Simulation summary

| formula | symmetry | system | theory | remark | result | experimental value |
|---|---|---|---|---|---|---|
| ordered In0.25Ga0.75P0.75Sb0.25 | #156 | at 1 GPa | SOGGA | - | minimum optical phonon frequency ω_min at the Γ point (imaginary modes negative) 38.91 1/cm | - |
| Ir2ZrK3O9 | #194 | - | r²SCAN | - | vib. free energy (50 K) 58 meV/atom; vib. free energy (100 K) 56 meV/atom; vib. free energy (200 K) 44 meV/atom; vib. free energy (298 K) 25 meV/atom; vib. free energy (600 K) -72 meV/atom; vib. free energy (1000 K) -258 meV/atom | - |
| SnZnY2Ge | #59 | - | r²SCAN | metallic, and in good metals electrons carry most of the heat | K/μ 1.68; longitudinal sound velocity vL 4.63 km/s; transverse sound velocity 2.67 km/s; mean acoustic wave velocity 2.96 km/s; Debye temp. 304 K; glass limit of κ_lat 0.66 W/mK | - |
| BaLaAgO3 | P21/m | - | r²SCAN | - | bulk modulus of elasticity 77.0 GPa | - |
| Cu2SrSiS4 | #121 | - | r²SCAN | - | maximum phonon frequency 552 1/cm; highest longitudinal-optic mode frequency at the Brillouin zone centre 552 1/cm; ⟨ωph⟩ 211 1/cm; θD (from mean phonon frequency) 405 K; max. phononic bandgap width 106 1/cm; zero-point energy (ZPE) 39.3 meV/atom | - |
| SnCuPt6 | #225 | - | r²SCAN | - | interband contribution to ε2 at 3 eV 13; interband contribution to ε2 at 5 eV 6.6 | - |
| C22H20F4I2N4O2 | P-1 | - | r²SCAN+rVV10 | - | shear modulus of elasticity 6.5 GPa; Young modulus 16.7 GPa; Poisson ratio 0.28; mass per unit volume 2.09 g cm⁻³; bulk modulus of elasticity 11.1 GPa; universal anisotropy index A^U 4.5 | - |
| SrSiF | #12 | - | HSE06 | - | unit-cell parameter a 6.909 Å; b 3.995 Å; unit-cell edge length c 9.060 Å; mass per unit volume 3.700 g cm⁻³; average distance from each atom to its closest neighbor 2.475 Å; average bond length from Si to its 3 closest atoms 2.462 Å | - |
| Mg4RbAsP2 | #123 | - | r²SCAN+rVV10 | - | electron band mass 0.39 m_e | - |
| Zr3N2 | #164 | - | r²SCAN | - | Fermi-level density of states 0.50 per eV per atom | - |
| CrPdPt6 | P4/mmm | - | r²SCAN | - | average QTAIM charge of Cr 1.23 e; average QTAIM charge of Pd 0.15 e; average QTAIM charge of Pt -0.23 e | - |
| P4_12_12 TeO2(110) grown on Pmn2_1 Ag3PSe4(010) | - | - | r²SCAN+rVV10 with HSE06 band edges | - | barrier height for holes going from TeO2 to Ag3PSe4 -1.11 eV; barrier height for electrons going from Ag3PSe4 to TeO2 1.69 eV | - |
| TaNb6Rh | Amm2 | - | r²SCAN | - | average QTAIM charge of Ta 0.21 e; average QTAIM charge of Nb 0.19 e; average QTAIM charge of Rh -1.38 e | - |
| 4H-SiC(000-1)–HfPt3 interface | - | - | r²SCAN with HSE06 band edges | this method failed its lab check | electron Schottky barrier 1.46 eV; hole Schottky barrier 1.67 eV | - |
| LaVP2O8 | #12 | - | r²SCAN+U | - | effective hole mass parallel to b 4.2 m_e; m* of holes at 8° from the a-axis 11 m_e | - |
| Ag2ZrMg | #123 | - | r²SCAN | - | Vzz(Mg) 0.13 ×10²¹ V/m²; (Vxx − Vyy)/Vzz at the Mg site 0.00; magnitude of CQ(Mg) 0.611 MHz; highest pure quadrupole resonance frequency of magnesium 0.183 MHz; Vzz(Zr) 1.87 ×10²¹ V/m²; (Vxx − Vyy)/Vzz at the Zr site 0.03 | - |
| FeZnSi2N4 | #4 | - | r²SCAN | - | shear modulus of elasticity 111 GPa; Young modulus 284 GPa | - |
| SrC6 | P63/mmc | (0001) surface, ending in half a plane of Sr over 6 C | r²SCAN | - | surface relaxation Δz of the outer Sr atoms (relative to the slab center, outward positive) -0.03 Å | - |
| Pt3Ta/a-HfO2 stack | - | - | r²SCAN with HSE06 band edges | a learned potential made the glass; doubtful | hole Schottky barrier 3.336 eV | - |
| Ba5Sb3F | #140 | - | HSE06 with spin–orbit coupling | - | Seebeck coefficient at zero doping and T = 600 K -46 uV/K; Seebeck coefficient at zero doping and T = 900 K -48 uV/K | - |
| C6H7O2P | Pna21 | - | r²SCAN+rVV10 | - | minimum hydrogen–oxygen bond distance d_min 1.03 Å; minimum carbon–hydrogen bond distance d_min 1.08 Å; distance between nearest carbon atoms 1.39 Å; minimum hydrogen–phosphorus bond distance d_min 1.40 Å | - |
| hexagonal La2O3 | P-3m1 | Ge on La's site next to N on O's site | HSE06 | Ge_La–N_O(+6) may not be converged; the host may rearrange around N_O(+5); N_O(+5) may not be converged | binding energy Eb for Ge(La)^{+} + N(O)^{5+} -> (Ge(La)–N(O))^{6+} (positive means attraction) 0.85 eV | - |
| SrPd3O6 | Cmmm | - | r²SCAN+rVV10 | - | calculated band gap Eg 0.0 eV | - |
| Fddd Sc2S3(001) with a R-3m PtCoO2(0001) overlayer | - | - | r²SCAN+rVV10 | this method failed a lab check: work of separation | work per unit area to separate the interface into two free surfaces 2.61 J/m^2 | - |
| AuCuCa2As2 | #187 | - | r²SCAN | - | CIELAB lightness L* 75; color coordinate a* -1; yellowness (b*) 2; CIELAB chroma 2 | - |
| Cr2InMnO6 | #1 | - | r²SCAN+U shifted to the HSE06 gap | - | static refractive index n(0) 2.21; optical dielectric constant 4.87; index of refraction at 589 nm 2.30; optical anisotropy Δn in the long-wavelength limit 0.139; refractive-index anisotropy at 589 nm 0.167; absorption threshold for vertical transitions at α = 1 μm⁻¹ 2.64 eV | - |
| Sc2Te3 | #71 | - | r²SCAN+rVV10 | - | average volume per atom 30 Å³ per atom | Sc2Te3 (Fddd): volume 29.41 Å³/atom (298 K, diffraction) |
| Cu4PbCdO6 | #25 | lattice fixed to that of CaCdCu4O6 | PBEsol+U | - | density of states within about 0.4 eV of the Fermi energy 0.346 states/eV per atom | - |
| Bi2CmO4Br | P4/mmm | - | r²SCAN | - | average volume per atom 18 Å³ per atom | - |
| SnZn2Te4 | #111 | - | r²SCAN+rVV10 | - | Zn 3d PDOS at EF (states/eV/Zn atom) 0.00; Sn 5s PDOS at EF (states/eV/Sn atom) 0.001; Sn 5p PDOS at EF (states/eV/Sn atom) 0.001; Te 5s PDOS at EF (states/eV/Te atom) 0.00; Te 5p PDOS at EF (states/eV/Te atom) 0.008 | - |
| elpasolite InLiK2F6 | - | - | r²SCAN | - | Vzz(K) 0.00 ×10²¹ V/m²; Vzz(Li) 0.00 ×10²¹ V/m²; Vzz(In) 0.00 ×10²¹ V/m²; Vzz(F) 7.41 ×10²¹ V/m²; (Vxx − Vyy)/Vzz at the F site 0.00 | - |
| KCo(SO4)2 | P-1 | - | r²SCAN+U | - | mean Co spin magnetic moment including the spin polarization it induces 4 μ_B | - |